MACE-MPA-0 (machine-learned potential) predicts that orthorhombic NiGe (Pnma, No. 62) (-0.8% biaxial strain in the (010) plane) has a mean atomic volume of 13.7 Å3/atom. Measurements on unstrained NiGe (Pnma) find a volume of 13.40 Å³/atom (diffraction). r²SCAN gives SrPd₂Pt (R-3m, No. 166) a mean atomic volume of 19.3 Å3/atom. r²SCAN+U gives Sr2CeTi2O7 (I4/mmm) a mean atomic volume of 13.1 Å3/atom. GGA-PBEsol predicts that Na2HgTe (Fm-3m) has a mean atomic volume of 26.5 Å3/atom.